Calculated properties

delafossite LaCuO2 (R-3m) | HSE06 hybrid DFT | volume: 18.1 Å³ per atom [measured: volume = 18.10 Å³/atom (diffraction)]